Crystal  Method  Average volume per atom [Å³/atom]  observed
B2 TbZn  PBEsol  21.7  volume = 22.86 Å³/atom (diffraction)